Calculated properties

Q: What does RPA give for B2 GaRh (at the r2SCAN geometry)?
A: The ΔEf is -0.74 eV/atom.
In the lab, GaRh (Pm-3m) shows a formation enthalpy of -146 kJ/mol (by direct synthesis calorimetry).

Task: estimate the r²SCAN result for LiCuRuF6 [Pc].
Answer: m(Cu) 0.65 μB and m(Ru) 0.75 μB